Measured properties

compound & method & cell volume \\
\hline
KTcO4 (scheelite, I41/a, 24 atoms per cell) & experiment & 407.8 Å³, or 16.99 Å³ per atom \\
SrO2 (C11 type, I4/mmm, Z = 2) & experiment & 83.14 Å³, or 13.86 Å³ per atom \\
MgTl (cP2, Pm-3m, 2 atoms per cell) & experiment & 48.23 Å³, or 24.11 Å³ per atom \\
KNaTeH6O6 (P31c, Z = 2, diffraction) & experiment & 333.6 Å³, or 11.12 Å³ per atom \\
PNF2 (Cmc21, Z = 4, 217 K, X-ray fibre diffraction) & experiment & 227.2 Å³, or 14.20 Å³ per atom \\
KMo2P3O13 (C2/c, 76 atoms per cell, diffraction) & experiment & 1078 Å³, or 14.18 Å³ per atom \\
Ge2Pt3 (Pnma, Z = 8, diffraction) & experiment & 633.3 Å³, or 15.83 Å³ per atom \\
Cs3MnBr5 (I4/mcm, 36 atoms per cell, diffraction) & experiment & 1434 Å³, or 39.83 Å³ per atom \\
CsClO3 (R3m, hexagonal axes, Z = 3, 298 K, diffraction) & experiment & 295 Å³, or 19.67 Å³ per atom \\
PdPtF6 (LiSbF6 type, R-3, hexagonal axes, Z = 3) & experiment & 311.9 Å³, or 13.00 Å³ per atom \\
Dy3GaFeSe7 (P63, Z = 2, 293 K, X-ray diffraction) & experiment & 553.6 Å³, or 23.07 Å³ per atom \\
Ca (γ, hcp, P63/mmc, 2 atoms per cell, 723 K) & experiment & 89.98 Å³, or 44.99 Å³ per atom \\
YCrO4 (zircon, I41/amd, 24 atoms per cell, 300 K, powder XRD) & experiment & 315.6 Å³, or 13.15 Å³ per atom \\
LaPdTl (Fe2P type, P-62m, Z = 3) & experiment & 216.2 Å³, or 24.02 Å³ per atom \\
Rb2SiO3 (P21/c, 72 atoms per cell, diffraction) & experiment & 1368 Å³, or 19.01 Å³ per atom \\
RbSi (P-43n, Z = 32, 293 K, diffraction) & experiment & 2218 Å³, or 34.66 Å³ per atom \\
Nb2C (hexagonal, P-31m, Z = 3) & experiment & 126.3 Å³, or 14.04 Å³ per atom \\
La2NiO4 (K2NiF4 type, I4/mmm, Z = 2, powder diffraction) & experiment & 189 Å³, or 13.50 Å³ per atom \\
C5H2OS2 (P-1, Z = 4, 173 K, diffraction) & experiment & 519 Å³, or 12.97 Å³ per atom \\
CoC4O3N11H16 (C2/c, 140 atoms per cell, 153 K, diffraction) & experiment & 1187 Å³, or 8.48 Å³ per atom \\
Zn(CN)2 (P-43m, Z = 2) & experiment & 208.3 Å³, or 20.83 Å³ per atom \\
Ho3Ge4Pd4 (Immm, Z = 2, diffraction) & experiment & 395.4 Å³, or 17.97 Å³ per atom \\
FeH12C2N2Cl3O6 (P21/m, Z = 2, 293 K, diffraction) & experiment & 558.6 Å³, or 10.74 Å³ per atom \\
PdGa5 (I4/mcm, Z = 4, powder XRD) & experiment & 413.5 Å³, or 17.23 Å³ per atom \\
LuNi4In (MgCu4Sn type, F-43m, Z = 4) & experiment & 342.6 Å³, or 14.27 Å³ per atom \\